First-principles data

## La-Cu-In compound La2CuIn8 in P4/mmm, tetragonal
r2SCAN meta-GGA results
modulus of elasticity in shear: 26.4 GPa
Young's modulus: 68.6 GPa
negative ratio of transverse to axial strain: 0.30
ρ_calc: 7.48 g/cm³
bulk modulus of elasticity: 57.4 GPa
universal anisotropy factor AU: 0.23

## KCN in Pmmn
r2SCAN meta-GGA results
modulus of elasticity in shear: 6 GPa
Young's modulus: 16 GPa

## Ti-Mn compound TiMn2 in P6_3/mmc, hexagonal
r2SCAN meta-GGA results
modulus of elasticity in shear: 93.1 GPa
Young's modulus: 206 GPa
negative ratio of transverse to axial strain: 0.11
ρ_calc: 6.16 g/cm³
bulk modulus of elasticity: 87.4 GPa
universal anisotropy factor AU: 0.02
measured: Young's modulus = 217 GPa (micro-indentation at room temperature)

## SnVO4 (tin vanadium oxide) in Cmmm, orthorhombic
r2SCAN meta-GGA results
modulus of elasticity in shear: 117 GPa
Young's modulus: 301 GPa

## CrNbO4 (chromium niobate) in I4_1md, tetragonal
r2SCAN+U results
modulus of elasticity in shear: 107 GPa
Young's modulus: 277 GPa
negative ratio of transverse to axial strain: 0.29
ρ_calc: 5.30 g/cm³
bulk modulus of elasticity: 222 GPa
universal anisotropy factor AU: 1.6
measured: CrNbO4 (alloy, P42/mnm): bulk modulus = 180 GPa; CrNbO4 (alloy, P42/mnm): shear modulus = 100 GPa, Young's modulus = 253 GPa

## CrCl2 in Pnnm
r2SCAN+U results
modulus of elasticity in shear: 12.5 GPa
Young's modulus: 31.3 GPa
negative ratio of transverse to axial strain: 0.25
ρ_calc: 2.90 g/cm³
bulk modulus of elasticity: 17.3 GPa
universal anisotropy factor AU: 2.1
measured: density = 2.88 g/cm³ (298 K)

## AgAu6Al in P4/mmm
r2SCAN meta-GGA results
modulus of elasticity in shear: 17.0 GPa
Young's modulus: 49.0 GPa
negative ratio of transverse to axial strain: 0.44
ρ_calc: 16 g/cm³
bulk modulus of elasticity: 145 GPa
universal anisotropy factor AU: 1.3

## Ba-Ag-Ga compound BaAg2Ga2 in I4/mmm, tetragonal
r2SCAN meta-GGA results
modulus of elasticity in shear: 21.1 GPa
Young's modulus: 56.3 GPa
negative ratio of transverse to axial strain: 0.33
ρ_calc: 6.98 g/cm³
bulk modulus of elasticity: 56.1 GPa
universal anisotropy factor AU: 0.98

## matlockite-type terbium oxychloride
r2SCAN meta-GGA results
modulus of elasticity in shear: 40.8 GPa
Young's modulus: 106 GPa
negative ratio of transverse to axial strain: 0.29
ρ_calc: 6.86 g/cm³
bulk modulus of elasticity: 79.8 GPa
universal anisotropy factor AU: 1.2

## Ca2CuFeO3S in P4/nmm, tetragonal
r2SCAN meta-GGA results
modulus of elasticity in shear: 54.3 GPa
Young's modulus: 140 GPa
negative ratio of transverse to axial strain: 0.29
ρ_calc: 4.30 g/cm³
bulk modulus of elasticity: 108 GPa
universal anisotropy factor AU: 0.13

## ScHO in F-43m, cubic
r2SCAN meta-GGA results
modulus of elasticity in shear: 89 GPa
Young's modulus: 226 GPa

## Ba7Bi2O12 (barium bismuth oxide) in R32, rhombohedral
r2SCAN+rVV10 results
modulus of elasticity in shear: 35 GPa
Young's modulus: 91 GPa

## CaV4O8 (calcium vanadium oxide) in C2/m, monoclinic
r2SCAN+U results
modulus of elasticity in shear: 45.1 GPa
Young's modulus: 116 GPa
negative ratio of transverse to axial strain: 0.28
ρ_calc: 3.75 g/cm³
bulk modulus of elasticity: 81.5 GPa
universal anisotropy factor AU: 2.3

## Ba-Au-Bi compound BaAu2Bi2 in P2_1/m, monoclinic
r2SCAN+rVV10 results
modulus of elasticity in shear: 19 GPa
Young's modulus: 52 GPa

## Ca-Zn-Al compound Ca4Zn3Al in R-3m, rhombohedral
r2SCAN meta-GGA results
modulus of elasticity in shear: 23.9 GPa
Young's modulus: 58.9 GPa
negative ratio of transverse to axial strain: 0.23
ρ_calc: 3.21 g/cm³
bulk modulus of elasticity: 37.0 GPa
universal anisotropy factor AU: 1.6

## Ti5Pt2C3 in R-3m
r2SCAN meta-GGA results
modulus of elasticity in shear: 87.0 GPa
Young's modulus: 230 GPa
negative ratio of transverse to axial strain: 0.32
ρ_calc: 8.83 g/cm³
bulk modulus of elasticity: 216 GPa
universal anisotropy factor AU: 0.17

## Pb3O2Br2 in Pnma, orthorhombic
r2SCAN+rVV10 results
modulus of elasticity in shear: 13.9 GPa
Young's modulus: 35.7 GPa
negative ratio of transverse to axial strain: 0.29
ρ_calc: 7.68 g/cm³
bulk modulus of elasticity: 27.1 GPa
universal anisotropy factor AU: 1.0

## Ta-Rh-Al compound Ta2RhAl3 in P6_3/mmc, hexagonal
r2SCAN meta-GGA results
modulus of elasticity in shear: 116 GPa
Young's modulus: 289 GPa
negative ratio of transverse to axial strain: 0.25
ρ_calc: 9.93 g/cm³
bulk modulus of elasticity: 191 GPa
universal anisotropy factor AU: 0.02

## TiPd3In in C2/c
r2SCAN meta-GGA results
modulus of elasticity in shear: 48.7 GPa
Young's modulus: 133 GPa
negative ratio of transverse to axial strain: 0.36
ρ_calc: 10 g/cm³
bulk modulus of elasticity: 162 GPa
universal anisotropy factor AU: 1.9

## MgMnGe2O6 in C2/c, monoclinic
r2SCAN+U results
modulus of elasticity in shear: 62.5 GPa
Young's modulus: 160 GPa
negative ratio of transverse to axial strain: 0.28
ρ_calc: 4.67 g/cm³
bulk modulus of elasticity: 117 GPa
universal anisotropy factor AU: 0.41

## Ag2GaSbS4 in Pmn2_1, orthorhombic
r2SCAN meta-GGA results
modulus of elasticity in shear: 16.6 GPa
Young's modulus: 44.5 GPa
negative ratio of transverse to axial strain: 0.34
ρ_calc: 4.80 g/cm³
bulk modulus of elasticity: 44.4 GPa
universal anisotropy factor AU: 1.7

## Mn2AlGe (manganese aluminum germanide) in I4/mmm, tetragonal
r2SCAN meta-GGA results
modulus of elasticity in shear: 70 GPa
Young's modulus: 172 GPa

## LaSe2 in P21/c
r2SCAN+rVV10 results
modulus of elasticity in shear: 38.1 GPa
Young's modulus: 96.4 GPa
negative ratio of transverse to axial strain: 0.26
ρ_calc: 6.33 g/cm³
bulk modulus of elasticity: 68.3 GPa
universal anisotropy factor AU: 0.26

## GaAlCrF6 (gallium aluminum chromium fluoride) in C2, monoclinic
r2SCAN+U results
modulus of elasticity in shear: 12.3 GPa
Young's modulus: 32.7 GPa
negative ratio of transverse to axial strain: 0.33
ρ_calc: 3.24 g/cm³
bulk modulus of elasticity: 26.5 GPa
universal anisotropy factor AU: 1.3

## Y-Mg-In compound Y8Mg2In in C2/m, monoclinic
r2SCAN meta-GGA results
modulus of elasticity in shear: 28.3 GPa
Young's modulus: 69.9 GPa
negative ratio of transverse to axial strain: 0.24
ρ_calc: 4.43 g/cm³
bulk modulus of elasticity: 44.2 GPa
universal anisotropy factor AU: 1.4

## Sc3SiTe2 in C2/m, monoclinic
r2SCAN meta-GGA results
modulus of elasticity in shear: 44.7 GPa
Young's modulus: 110 GPa
negative ratio of transverse to axial strain: 0.24
ρ_calc: 4.84 g/cm³
bulk modulus of elasticity: 69.9 GPa
universal anisotropy factor AU: 0.45

## SrZnNiF6 (strontium zinc nickel fluoride) in P-31c, trigonal
r2SCAN+U results
modulus of elasticity in shear: 27.6 GPa
Young's modulus: 73.9 GPa
negative ratio of transverse to axial strain: 0.34
ρ_calc: 4.29 g/cm³
bulk modulus of elasticity: 75.7 GPa
universal anisotropy factor AU: 1.2

## Al2SbSe4 in P4/nnc
r2SCAN+rVV10 results
modulus of elasticity in shear: 22.4 GPa
Young's modulus: 52.6 GPa
negative ratio of transverse to axial strain: 0.17
ρ_calc: 4.42 g/cm³
bulk modulus of elasticity: 25.5 GPa
universal anisotropy factor AU: 0.54

## Sr-In-Ga compound Sr2In2Ga in C2/m, monoclinic
r2SCAN meta-GGA results
modulus of elasticity in shear: 23.2 GPa
Young's modulus: 57.5 GPa
negative ratio of transverse to axial strain: 0.24
ρ_calc: 5.20 g/cm³
bulk modulus of elasticity: 36.7 GPa
universal anisotropy factor AU: 0.70

## Ba-Sr-In compound Ba5Sr5In2 in C2/m, monoclinic
r2SCAN meta-GGA results
modulus of elasticity in shear: 6.4 GPa
Young's modulus: 16.6 GPa
negative ratio of transverse to axial strain: 0.29
ρ_calc: 3.67 g/cm³
bulk modulus of elasticity: 12.8 GPa
universal anisotropy factor AU: 0.81

## antiperovskite Dy3InN
r2SCAN meta-GGA results
modulus of elasticity in shear: 71.6 GPa
Young's modulus: 172 GPa
negative ratio of transverse to axial strain: 0.20
ρ_calc: 9.30 g/cm³
bulk modulus of elasticity: 95.6 GPa
universal anisotropy factor AU: 0.01

## Sc4SeS3 in P63/mmc
r2SCAN meta-GGA results
modulus of elasticity in shear: 59.6 GPa
Young's modulus: 150 GPa
negative ratio of transverse to axial strain: 0.26
ρ_calc: 4.02 g/cm³
bulk modulus of elasticity: 102 GPa
universal anisotropy factor AU: 0.42